[r2SCAN meta-GGA] strontium selenite (SrSeO3) in P2_1/c: hole Fröhlich coupling constant = 10.2, ⟨ħω_LO⟩ = 44 meV
[r2SCAN meta-GGA] GaP2Pd7Te2 in I4/mmm: bulk resistivity times mean free path along the axis where the product is largest = 70.2 ×10⁻¹⁶ Ω m²
[r²SCAN+rVV10] barium tartrate (C4H4BaO6) in P2_12_12_1: average volume per atom = 10.1 Å³ per atom; vs lab value: volume 10.34 Å³/atom (293 K, diffraction)
[HSEsol] Cs3MnF7 (cesium manganese fluoride) in P4/mbm: calculated minimum vertical gap between the valence and conduction bands = 4.40 eV, ρ_calc = 4.59 g/cm^3, formation energy with respect to competing phases = 2 meV per atom
[r2SCAN meta-GGA] Ba2LaSbO6 in Fm-3m: lowest ω_opt(Γ) (< 0 if imaginary) = -110.2 cm⁻¹, average high-frequency dielectric constant = 3.996, zero-frequency electronic refractive index (directional average) = 1.999, extraordinary minus ordinary refractive index = 0.000
[DFT-LDA] NbPt2Se3Te3 in P3m1: density of states within about 0.2 eV of the Fermi energy = 0.486 states/eV per atom
[Boltzmann equation in the hybrid HSE06] Sr2Zn2As3 (strontium zinc arsenide) in C2/m: relative coherence contribution to the lattice thermal conductivity at room temperature (BTE, HSE06) = 10.73 %, κ_L,max/κ_L,min at room temperature (HSE06, BTE) = 1.70, lattice thermal conductivity along the least conductive direction at room temperature (BTE, HSE06) = 1.63 W/(m K), HSE06 average phonon linewidth-to-frequency ratio at room temperature = 2.1 %, mean phonon thermal conductivity at room temperature from Boltzmann transport with the HSE06 hybrid functional = 2.09 W/(m K)
[r2SCAN meta-GGA] La3Ru2Cu2Ge4 (lanthanum ruthenium copper germanide) in Immm: σ_abs/V for a small spherical nanoparticle in water at λ = 400–700 nm = 15 μm²/μm³, σ_abs/V for a small spherical nanoparticle in water at λ = 700–1350 nm = 6.1 μm²/μm³
[HSE06 hybrid DFT] non-crystalline TiO (atomic ratio Ti:O = 33.3:66.7), cobalt at an interstitial site, mean of the individual site values (remark: this method missed its lab check; a learned potential made the glass): vertical transition level (+1 → +2) relative to the valence band maximum = 2.53 eV, +1 → +2 charge transition level below the conduction band bottom, atoms fixed in the relaxed structure of charge state +1 = 1.69 eV
[HSE06 with spin–orbit coupling] AlSe in P63/mmc, holes: maximum power factor per unit relaxation time (PF/τ) at room temperature = 9.2 ×10¹⁰ W/(m K² s), maximum power factor per unit relaxation time (PF/τ) at 600 K = 19 ×10¹⁰ W/(m K² s)
[r2SCAN meta-GGA] Y3Mg3PdGe2 (yttrium magnesium palladium germanide) in P-62m: Y 4d partial density of states at the Fermi level per eV per Y atom = 0.45, Pd 4d partial density of states at the Fermi level per eV per Pd atom = 0.063, Ge 4s partial density of states at the Fermi level per eV per Ge atom = 0.003, Ge 4p partial density of states at the Fermi level per eV per Ge atom = 0.16
[r2SCAN meta-GGA] FeGaGe (iron gallium germanide) in Fddd: n(Ge 4s) per atom summed over filled states = 1.5, occupied Ge 4s band center relative to the Fermi level = -8.79 eV, n(Ge 4p) per atom summed over filled states = 2.7, occupied Ge 4p band center relative to the Fermi level = -4.26 eV
[Boltzmann equation in r²SCAN] rutile germania: r2SCAN BTE coherent share of κ_lat at room temperature = 0.56 %, κ_ph anisotropy ratio (max/min, 300 K, r2SCAN-BTE) = 1.60, r2SCAN phonon thermal conductivity κ_ph in the direction of poorest heat conduction at room temperature = 39.0 W/(m K), average phonon linewidth-to-frequency ratio at room temperature from the Boltzmann transport equation with r2SCAN = 0.86 %, Tr(κ_L)/3 at room temperature from DFT (r2SCAN) and the Boltzmann transport equation = 46.78 W/(m K); vs lab value: GeO2 (P42/mnm): thermal conductivity 52.9 W/(m K) (film, 1100 nm, along c, 300 K, time-domain thermoreflectance)
[r2SCAN meta-GGA] SrPtN (strontium platinum nitride) in P4/mmm: imaginary part of the interband dielectric function at 0.5 eV = 6.0, imaginary part of the interband dielectric function at 0.75 eV = 1.6, imaginary part of the interband dielectric function at 1 eV = 3.0, imaginary part of the interband dielectric function at 1.25 eV = 3.7, imaginary part of the interband dielectric function at 1.5 eV = 2.6, imaginary part of the interband dielectric function at 2 eV = 1.9
[r2SCAN meta-GGA] Ta8Nb intermetallic in I4/mmm: Ta 5d partial density of states at the Fermi level per eV per Ta atom = 1.10, Nb 4d partial density of states at the Fermi level per eV per Nb atom = 1.11
[HSE06 hybrid DFT] ordered InSe0.5S0.5 in P4/nmm, (2+2) SL: formation energy from the elements = -0.44 eV/atom
[r²SCAN+rVV10] Ba3Sn2S7 (barium tin sulfide) in P2_1/c: bulk modulus B_0 = 34 GPa
[r2SCAN meta-GGA] lithium aluminum oxide (LiAlO2) in I-42d, (112) face: surface formation energy = 1.85 J/m²
[DFT (PBEsol)] CHfSZr in P6_3mc: average volume per atom = 14.8 Å³ per atom
[r2SCAN meta-GGA] Ti2C in Pbcn: reflectance trough wavelength = 420 nm, reflectivity at the bottom of the spectral dip = 41 %
[r²SCAN+rVV10] PScSe4 in C2/m, T = 600 K: third- to second-order force ratio F_3/F_2 in percent at classical thermal displacements = 26, % of heat-carrying phonon scattering from 4ph processes = 20, percentage contribution of tunneling to thermal conductivity = 17
[r2SCAN meta-GGA] ordered LuAl0.5Ga0.5WO6 in P-3: lowest ω_opt(Γ) (< 0 if imaginary) = 103.1 cm⁻¹, average high-frequency dielectric constant = 4.345, zero-frequency electronic refractive index (directional average) = 2.084, extraordinary minus ordinary refractive index = -0.064
[rev-vdW-DF2] ordered Ge0.25Sn0.75S1.5Te0.5 in P3m1: density of states within about 0.4 eV of the Fermi energy = 0.352 states/eV per atom
[r²SCAN with spin–orbit coupling] TlVPS5 in C2/m: orbital moment μ_L of V for b-axis magnetisation = -0.019 μB, μ_orb of V (spins ∥ [302]) = -0.010 μB
[r2SCAN meta-GGA] Ca4Ta2O9 (calcium tantalum oxide) in P2_1/c: mean Ca on-site force constant = 139 N/m, mean Ta on-site force constant = 518 N/m, mean O on-site force constant = 201 N/m
[r2SCAN meta-GGA] Co2CrGa in Fm-3m: d(log moment)/d(log volume) = 0.61, incompressibility K = 215 GPa
[r²SCAN+U] La3YFe4O12 (lanthanum yttrium iron oxide) in Pm, T = 300 K: heat-carrier mean free path (median) = 62 nm, median phonon group velocity (heat-carrying modes) = 3.2 km s⁻¹, median lifetime of the phonons responsible for heat conduction = 15 ps
[r²SCAN+rVV10 with HSE06 band edges] CuInTe2 in I-42d, interstitial Cu, in the growth that favours it most: formation energy at the VBM for charge state +1 = 0.70 eV, formation energy at the VBM for charge state 0 = 1.71 eV, formation energy at the VBM for charge state -1 = 3.00 eV
[r2SCAN meta-GGA] Zr5AlSb3 (zirconium aluminum antimonide) in P6_3/mcm, (10-10) face, Sb termination above Zr: outward shift δz of outer Sb atoms with respect to mid-slab = 0.08 angstrom
[PET-OMat-S (machine-learned potential)] L12-ordered CoPt3, +1.2% [110]/[001] shear strain: lowest ω_opt(Γ) (< 0 if imaginary) = 104.0 cm⁻¹
[r²SCAN with HSE06 band edges] Na2UO2(P2O7) in Pna21, N on O's site, site 4a at 0.04 0.53 0.78: 0–0 transition energy for electron capture starting from charge state 0 = 2.22 eV, Franck–Condon shift for electron capture at charge 0 = 1.28 eV, mean phonon energy ħω for electron capture at q = 0 = 75 meV, lower bound on the HR factor for electron capture at charge 0 = 17.1, classical electron capture barrier ΔE_b (initial charge 0) = 0.17 eV, luminescence peak if a centre of charge 0 captures an electron radiatively = 0.94 eV
[r2SCAN meta-GGA] MnFe3Al intermetallic in P2_1/c, (120) face: surface formation energy = 2.15 J/m²